Simulation summary

- Ge1 I6 K2 O18 (R-3), Ga substituting for Ge (GaGe), assuming phase equilibrium with the bulk decomposition products: r2SCAN with HSE06 band edges defect formation energy at mid-gap -0.52 eV
- Cu2 La1 Sc1 Sn2 (P-3m1): DFT-r2SCAN wavelength of the reflectance dip 420 nm, R_min at the reflectivity dip 39 %
- zinc silicon nitride (P3m1): MACE-MPA-0 (machine-learned potential) lowest optical phonon frequency at Γ (imaginary shown as negative) 162.0 cm⁻¹
- (0 0 1)-oriented triclinic bismuth niobate surface, outermost layer O, subsurface Bi, from the bulk band edges: DFT-r2SCAN CBM depth below vacuum 3.95 eV
- Ag1 Au3 Sb4 Sr2 (P-4m2): r2SCAN+rVV10 maximum ρλ over the transport axes 63.4 ×10⁻¹⁶ Ω m²
- R-3m PtTe(0001) on C2/c Ta2O5(110): r2SCAN+rVV10 (remark: this method failed a lab check: work of separation) work of interfacial separation 0.51 J m-2
- Cu1 Sc1 Zn3 (P21/m): DFT-r2SCAN width of the hyperbolic frequency range 0.00 eV, mean imaginary dielectric constant ε₂ due to interband transitions at wavelengths of 800 to 2500 nm 42
- alpha-tin: r2SCAN0 orientation-averaged shear modulus G 31.7 GPa, polycrystalline Young's modulus E 78.1 GPa, Poisson coefficient ν in the isotropic approximation 0.231, single-crystal elastic constant C11 78.1 GPa, single-crystal elastic constant C12 33.6 GPa, single-crystal elastic constant C13 33.6 GPa; vs measured: C11 = 69 GPa (cubic, single crystal), C12 = 29 GPa (diamond); Sn (I41/amd): Poisson's ratio = 0.36; Sn (tetragonal, I41/amd): shear modulus = 20.4 GPa (polycrystal), Young's modulus = 49.9 GPa
- CaGaIrO6 (P-31c): DFT-r2SCAN absolute value of the nuclear quadrupole coupling constant of gallium 7.80 MHz, highest nuclear quadrupole resonance frequency of gallium 4.12 MHz, O-site Vzz 6.04 ×10²¹ V/m², asymmetry parameter η of the O EFG tensor 0.27, absolute value of the nuclear quadrupole coupling constant of oxygen 3.74 MHz, highest nuclear quadrupole resonance frequency of oxygen 1.11 MHz
- CaF2 (Fm-3m), vacancy of F next to interstitial H: PBE0 (remark: the atom fills the vacancy) ε(0/2+) − Ev 5.17 eV
- RbSnCl2I (P21/m), (001) surface, 8.2 Å film: PET-MAD-S 1.6 (machine-learned potential) surface energy σ 0.07 J m-2
- argutite (germanium dioxide), N substituting for O next to As substituting for Ge (NO–AsGe): DFT-HSE06 pairing energy for EF at midgap (energy released on pairing) 0.51 eV, pairing energy for EF at the CBM (energy released on pairing) 0.62 eV, pairing energy for neutral pair from neutral constituents (energy released on pairing) 2.38 eV
- Hg2 P2 Se6 (C2/c), As substituting for Se (AsSe), 8f site at (0.13, 0.2, 0.61), most favorable growth conditions for the defect: r2SCAN+rVV10 with HSE06 band edges defect formation energy of the +3 charge state for EF at the valence band edge -0.10 eV, defect formation energy of the +2 charge state for EF at the valence band edge 0.36 eV, defect formation energy of the +1 charge state for EF at the valence band edge 0.52 eV, defect formation energy of the 0 charge state for EF at the valence band edge 1.00 eV, defect formation energy of the -1 charge state for EF at the valence band edge 1.61 eV
- Mg4TiN4 (P-1), self-trapped electron: DFT-r2SCAN (remark: no self-trapped carrier was found) polaron stabilization energy 0.00 eV
- Hf3 N1 Nb1 (Pm-3m): DFT-r2SCAN orbital-resolved DOS at EF for Hf 5d (eV⁻¹ per Hf atom) 0.44, orbital-resolved DOS at EF for Nb 4d (eV⁻¹ per Nb atom) 0.77, orbital-resolved DOS at EF for N 2p (eV⁻¹ per N atom) 0.024
- Bi1 La6 S2 Se3 (C2/m): r2SCAN+rVV10 DOS at EF with SOC 0.55 per eV per atom